{"formula": "ordered Nb2CSi0.5Sn0.5", "sg": "P-6m2", "case": "on the lattice of Hf4C2SiSn", "xc": "GGA-PBEsol", "phonon-induced electrical resistivity parallel to the basal plane at 300 K [micro-ohm cm]": 23.39, "300 K lattice-scattering resistivity along c [micro-ohm cm]": 89.09, "electron-phonon mass enhancement parameter λ": 0.604, "electronic mean free path at T = 300 K [nm]": 4.547}
{"formula": "ordered SrRu2Si1.5Ge0.5", "sg": "Amm2", "case": "at 2.5 GPa", "xc": "GGA-PBEsol", "lowest q = 0 optical phonon frequency ν_opt (minus sign if imaginary) [cm⁻¹]": 118.5}
{"formula": "AlRh5Ca2B2", "sg": "P4/mbm", "xc": "r²SCAN", "minimum Rh–B interatomic distance [Å]": 2.19, "minimum Rh–Al interatomic distance [Å]": 2.66, "minimum Ca–B interatomic distance [Å]": 2.72}
{"formula": "Mn2V9", "sg": "C2/m", "xc": "r²SCAN", "Bader partial charge averaged over V sites [e]": 0.23, "Bader partial charge averaged over Mn sites [e]": -1.03}
{"formula": "non-crystalline Ge0.23Si0.11Se0.4S0.26", "xc": "r2SCAN with HSE06's shift", "remark": "a learned potential made the glass", "n (λ = 1550 nm)": 2.248}
{"formula": "GaRuFeTi", "sg": "I-4m2", "xc": "r²SCAN", "unsigned quadrupole coupling constant (QCC) of Ga [MHz]": 0.344, "highest NQR transition frequency for Ga [MHz]": 0.172}
{"formula": "BaCo2S3", "sg": "Cmcm", "xc": "r²SCAN", "maximum integrated spin magnetization within an atomic sphere [μ_B]": 2.01, "min E(other magnetic orders) − min E(altermagnetic orders) [meV per magnetic atom]": -25}
{"formula": "Ti4SiN2", "sg": "Cmcm", "xc": "r²SCAN", "maximum ρλ over the transport axes [×10⁻¹⁶ Ω m²]": 34.1}
{"formula": "CuNi2Mg3", "sg": "Cmmm", "xc": "PET-OMat-S (machine-learned potential)", "lowest q = 0 optical phonon frequency ν_opt (minus sign if imaginary) [cm⁻¹]": 30.13}
{"formula": "Mg2Gd2O5", "sg": "P-3m1", "xc": "r²SCAN", "computed minimum direct band gap [eV]": 4.35}
{"formula": "Al4As3Bi", "sg": "Amm2", "xc": "vdW-DF-cx", "volume [Å³/atom]": 25.6}
{"formula": "ordered CdTe0.25Se0.75", "sg": "P-43m", "case": "Se-on-Cd antisite (Se_Cd)", "xc": "HSE", "E(2+/+) - E_VBM [eV]": 0.13, "E_CBM - E(2+/+) [eV]": 1.29, "E(+/0) - E_VBM [eV]": 0.33, "E_CBM - E(+/0) [eV]": 1.09}
{"formula": "TaCuK2Se4", "sg": "Fddd", "case": "at 300 K", "xc": "r2SCAN+rVV10", "frequency below which phonons contribute 50% of κ_L [cm⁻¹]": 30, "frequency below which phonons contribute 90% of κ_L [cm⁻¹]": 72}
{"formula": "TaSi4C5", "sg": "P3m1", "xc": "GGA-PBEsol", "remark": "without LO-TO splitting", "highest optical phonon frequency at Γ [cm⁻¹]": 854}
{"formula": "Ag4TeO4S", "sg": "P213", "case": "Se substituting for S, 1 in 4", "xc": "DFT-LDA", "computed width of the largest electronic gap close to E_F [eV]": 0.765, "computed HOMO-LUMO gap [eV]": 0.765}
{"formula": "Sc6PTe3S2", "sg": "C2/m", "xc": "r²SCAN", "number of electrons in occupied 3d states per Sc atom": 2.0, "barycentre of the filled part of the Sc 3d band referenced to the Fermi energy [eV]": -2.93, "number of electrons in occupied 3p states per P atom": 4.0, "barycentre of the filled part of the P 3p band referenced to the Fermi energy [eV]": -3.78, "number of electrons in occupied 5s states per Te atom": 1.7, "barycentre of the filled part of the Te 5s band referenced to the Fermi energy [eV]": -12.32}
{"formula": "orthopyroxene zinc metasilicate", "xc": "r²SCAN", "volume [Å³/atom]": 11.1, "lab value": "volume 10.91 Å³/atom (diffraction)"}
{"formula": "VRb3Br6", "sg": "P21/c", "xc": "r2SCAN+U+rVV10", "volume [Å³/atom]": 35.0}
{"formula": "C13H9NO2", "sg": "P21", "xc": "r2SCAN+rVV10", "ΔE_f [eV atom⁻¹]": -0.11}
{"formula": "LiPd3H4", "sg": "Cccm", "case": "(011) surface", "xc": "r²SCAN", "electron work function [eV]": 4.34}
{"formula": "cristobalite-like germanium diselenide", "sg": "I-42d", "case": "Br incorporated on the Se sublattice (Br_Se)", "xc": "r2SCAN+rVV10 with HSE06 band edges", "remark": "further charges may be stable", "emission linewidth at 300 K for hole capture by the -1 charge state [eV]": 0.42}
{"formula": "SrGa2O4", "sg": "P21/c", "case": "Mg on Ga's site, site 4e at 0.4 0.63 0.59", "xc": "r2SCAN with HSE06 band edges", "E(0/-) - E_VBM [eV]": 1.56, "E_CBM - E(0/-) [eV]": 2.97}
{"formula": "cubic Co2MnGa(110) on top of cubic GaP(110)", "xc": "r2SCAN+rVV10", "shortest interfacial contact distance [Å]": 2.15, "interfacial dipole energy [eV]": 0.47}
{"formula": "Mo2Hf", "sg": "Fd-3m", "xc": "r²SCAN", "frequency of the strongest Raman-active phonon [cm⁻¹]": 141}